Calculated properties

crystal	space group	system	measured	method	result
cubic Rh$_2$CuGe	Fm$\bar{3}$m	-	-	r²SCAN	frequency of the lowest Γ-point optical mode (negative values denote imaginary frequencies) 180.2 cm⁻¹; mean linear expansion coefficient α at room temperature 10.57 ppm/°C; average Grüneisen parameter at room temperature 2.384; C$_p$(300 K) 97.16 J/(mol K); entropy S at T = 298.15 K 130.36 J/(mol K)
orthorhombic InAlSb$_2$	Pmm2	-	-	PET-OMAD-S (machine-learned potential)	frequency of the lowest Γ-point optical mode (negative values denote imaginary frequencies) 34.59 cm⁻¹; mean linear expansion coefficient α at room temperature 1.018 ppm/°C; average Grüneisen parameter at room temperature 0.114; C$_p$(300 K) 94.08 J/(mol K); entropy S at T = 298.15 K 158.56 J/(mol K)
tetragonal NiCu$_2$In	P4/mmm	-	-	PBEsol	frequency of the lowest Γ-point optical mode (negative values denote imaginary frequencies) 123.6 cm⁻¹; mean linear expansion coefficient α at room temperature 15.65 ppm/°C; average Grüneisen parameter at room temperature 2.282; C$_p$(300 K) 99.64 J/(mol K); entropy S at T = 298.15 K 142.68 J/(mol K)
cubic PdSn$_2$	Fm$\bar{3}$m	-	-	PBEsol	frequency of the lowest Γ-point optical mode (negative values denote imaginary frequencies) 130.9 cm⁻¹; mean linear expansion coefficient α at room temperature 13.14 ppm/°C; average Grüneisen parameter at room temperature 2.021; C$_p$(300 K) 75.42 J/(mol K); entropy S at T = 298.15 K 127.59 J/(mol K)
CdPbAs2	P-4m2	-	-	PBEsol	frequency of the lowest Γ-point optical mode (negative values denote imaginary frequencies) 32.60 cm⁻¹; mean linear expansion coefficient α at room temperature 4.333 ppm/°C; average Grüneisen parameter at room temperature 0.472; C$_p$(300 K) 96.88 J/(mol K); entropy S at T = 298.15 K 176.68 J/(mol K)
tetragonal GaAlPN	P$\bar{4}$m2	-	-	PET-OMAD-S (machine-learned potential)	frequency of the lowest Γ-point optical mode (negative values denote imaginary frequencies) 90.27 cm⁻¹; mean linear expansion coefficient α at room temperature 7.137 ppm/°C; average Grüneisen parameter at room temperature 1.172; C$_p$(300 K) 79.40 J/(mol K); entropy S at T = 298.15 K 77.92 J/(mol K)
MgCdSSe	Pmm2	-	-	r²SCAN	frequency of the lowest Γ-point optical mode (negative values denote imaginary frequencies) 66.41 cm⁻¹; mean linear expansion coefficient α at room temperature 4.671 ppm/°C; average Grüneisen parameter at room temperature 0.524; C$_p$(300 K) 92.28 J/(mol K); entropy S at T = 298.15 K 136.20 J/(mol K)
tetragonal AgAlSiTe$_4$	I$\bar{4}$	-	-	r²SCAN	frequency of the lowest Γ-point optical mode (negative values denote imaginary frequencies) 45.86 cm⁻¹; mean linear expansion coefficient α at room temperature 10.89 ppm/°C; average Grüneisen parameter at room temperature 0.826; C$_p$(300 K) 164.92 J/(mol K); entropy S at T = 298.15 K 280.84 J/(mol K)
cubic Nb$_3$Rh	Pm$\bar{3}$n	-	-	PET-OMAD-S (machine-learned potential)	frequency of the lowest Γ-point optical mode (negative values denote imaginary frequencies) 107.4 cm⁻¹; mean linear expansion coefficient α at room temperature 7.412 ppm/°C; average Grüneisen parameter at room temperature 1.702; C$_p$(300 K) 97.04 J/(mol K); entropy S at T = 298.15 K 145.76 J/(mol K)
RuPt3	Pmmm	-	-	PBEsol	frequency of the lowest Γ-point optical mode (negative values denote imaginary frequencies) 95.00 cm⁻¹; mean linear expansion coefficient α at room temperature 7.733 ppm/°C; average Grüneisen parameter at room temperature 2.497; C$_p$(300 K) 101.12 J/(mol K); entropy S at T = 298.15 K 148.24 J/(mol K)
orthorhombic C$_2$GeSi$_7$	Imm2	-	-	PET-OMAD-S (machine-learned potential)	frequency of the lowest Γ-point optical mode (negative values denote imaginary frequencies) 98.50 cm⁻¹; mean linear expansion coefficient α at room temperature 2.008 ppm/°C; average Grüneisen parameter at room temperature 0.356; C$_p$(300 K) 188.5 J/(mol K); entropy S at T = 298.15 K 183.4 J/(mol K)
trigonal SrMg$_2$P$_2$	P$\bar{3}$m1	-	-	PET-OMAD-S (machine-learned potential)	frequency of the lowest Γ-point optical mode (negative values denote imaginary frequencies) 130.0 cm⁻¹; mean linear expansion coefficient α at room temperature 13.48 ppm/°C; CTE perpendicular to c at room temperature 10.10 ppm/°C; linear thermal expansion coefficient parallel to the c axis at room temperature 20.26 ppm/°C; average Grüneisen parameter at room temperature 1.310; C$_p$(300 K) 115.10 J/(mol K)
β-silver selenide (Ag2Se)	-	-	linear thermal expansion coefficient = 35.4 10⁻⁶/K (α, orthorhombic, 298 K), heat capacity = 81.76 J/(mol K) (298 K), standard entropy = 150 J/(mol K) (298.15 K, EMF of solid-state galvanic cells)	PBEsol	frequency of the lowest Γ-point optical mode (negative values denote imaginary frequencies) 30.34 cm⁻¹; mean linear expansion coefficient α at room temperature 18.67 ppm/°C; average Grüneisen parameter at room temperature 1.788; C$_p$(300 K) 75.30 J/(mol K); entropy S at T = 298.15 K 142.68 J/(mol K)
tetragonal In$_4$PAs$_3$	I$\bar{4}$2m	-	-	r²SCAN	frequency of the lowest Γ-point optical mode (negative values denote imaginary frequencies) 56.89 cm⁻¹; mean linear expansion coefficient α at room temperature 4.913 ppm/°C; average Grüneisen parameter at room temperature 0.632; C$_p$(300 K) 188.32 J/(mol K); entropy S at T = 298.15 K 294.40 J/(mol K)
cubic titanium nitride (TiN)	Pm$\bar{3}$m	-	TiN (Fm-3m): heat capacity = 8.86 cal/(mol K) (298.15 K, low-temperature calorimetry), standard entropy = 7.24 cal/(mol K) (S(298.15 K) - S(0 K)); TiN (cubic, Fm-3m): linear thermal expansion coefficient = 9.35 10⁻⁶/K	PET-OMAD-S (machine-learned potential)	frequency of the lowest Γ-point optical mode (negative values denote imaginary frequencies) 172.9 cm⁻¹; mean linear expansion coefficient α at room temperature 12.15 ppm/°C; average Grüneisen parameter at room temperature 2.558; C$_p$(300 K) 42.14 J/(mol K); entropy S at T = 298.15 K 39.46 J/(mol K)
cubic LaZr$_3$N$_4$	Pm$\bar{3}$m	-	-	PBEsol	frequency of the lowest Γ-point optical mode (negative values denote imaginary frequencies) 91.63 cm⁻¹; mean linear expansion coefficient α at room temperature 9.166 ppm/°C; average Grüneisen parameter at room temperature 2.260; C$_p$(300 K) 175.52 J/(mol K); entropy S at T = 298.15 K 193.76 J/(mol K)
fergusonite lutetium tantalate (LuTaO4)	C2/c	-	-	PBEsol	frequency of the lowest Γ-point optical mode (negative values denote imaginary frequencies) 103.5 cm⁻¹; mean linear expansion coefficient α at room temperature 6.637 ppm/°C; average Grüneisen parameter at room temperature 1.256; C$_p$(300 K) 115.20 J/(mol K); entropy S at T = 298.15 K 122.16 J/(mol K)
A15 Mo$_3$Sn	-	-	-	r²SCAN	frequency of the lowest Γ-point optical mode (negative values denote imaginary frequencies) 105.0 cm⁻¹; mean linear expansion coefficient α at room temperature 6.465 ppm/°C; average Grüneisen parameter at room temperature 1.888; C$_p$(300 K) 95.88 J/(mol K); entropy S at T = 298.15 K 122.24 J/(mol K)
orthorhombic Hg$_2$Cd$_2$SeTe$_3$	Fmm2	-	-	r²SCAN	frequency of the lowest Γ-point optical mode (negative values denote imaginary frequencies) 20.78 cm⁻¹; mean linear expansion coefficient α at room temperature 5.510 ppm/°C; average Grüneisen parameter at room temperature 0.589; C$_p$(300 K) 195.68 J/(mol K); entropy S at T = 298.15 K 400.96 J/(mol K)
cubic NbRuCuAl	F$\bar{4}$3m	-	-	PBEsol	frequency of the lowest Γ-point optical mode (negative values denote imaginary frequencies) 125.9 cm⁻¹; mean linear expansion coefficient α at room temperature 9.284 ppm/°C; average Grüneisen parameter at room temperature 2.038; C$_p$(300 K) 96.56 J/(mol K); entropy S at T = 298.15 K 131.40 J/(mol K)
chalcopyrite cadmium germanium phosphide (CdGeP2)	I$\bar{4}$2d	-	linear thermal expansion coefficient = 3.2 10⁻⁶/K (300 K), standard entropy = 135.6 J/(mol K)	r²SCAN	frequency of the lowest Γ-point optical mode (negative values denote imaginary frequencies) 64.85 cm⁻¹; mean linear expansion coefficient α at room temperature 5.454 ppm/°C; average Grüneisen parameter at room temperature 0.739; C$_p$(300 K) 89.24 J/(mol K); entropy S at T = 298.15 K 119.56 J/(mol K)
MgHgSi2As4	I-4	-	-	r²SCAN	frequency of the lowest Γ-point optical mode (negative values denote imaginary frequencies) 47.84 cm⁻¹; mean linear expansion coefficient α at room temperature 5.703 ppm/°C; average Grüneisen parameter at room temperature 0.731; C$_p$(300 K) 180.40 J/(mol K); entropy S at T = 298.15 K 255.52 J/(mol K)
tetragonal bismuth oxyselenide (Bi2O2Se)	I4/mmm	pressure: 2.5 GPa	Bi2O2Se (I4/mmm) at ambient pressure: linear thermal expansion coefficient = 28.2 10⁻⁶/K (along c, 298 to 398 K, X-ray diffraction)	PBEsol	frequency of the lowest Γ-point optical mode (negative values denote imaginary frequencies) 70.48 cm⁻¹; mean linear expansion coefficient α at room temperature 13.43 ppm/°C; CTE perpendicular to c at room temperature 12.31 ppm/°C; linear thermal expansion coefficient parallel to the c axis at room temperature 15.67 ppm/°C; average Grüneisen parameter at room temperature 1.894; C$_p$(300 K) 114.05 J/(mol K)
WC-type niobium nitride (NbN)	-	pressure: 5 GPa	NbN (cubic B1, Fm-3m) at ambient pressure: linear thermal expansion coefficient = 10 10⁻⁶/K (273 to 1273 K); NbN (phase not stated) at ambient pressure: linear thermal expansion coefficient = 10.1 10⁻⁶/K (293 to 543 K), heat capacity = 43.35 J/(mol K) (298 K)	r²SCAN	frequency of the lowest Γ-point optical mode (negative values denote imaginary frequencies) 533.2 cm⁻¹; mean linear expansion coefficient α at room temperature 3.909 ppm/°C; CTE perpendicular to c at room temperature 4.080 ppm/°C; linear thermal expansion coefficient parallel to the c axis at room temperature 3.569 ppm/°C; average Grüneisen parameter at room temperature 1.477; C$_p$(300 K) 36.24 J/(mol K)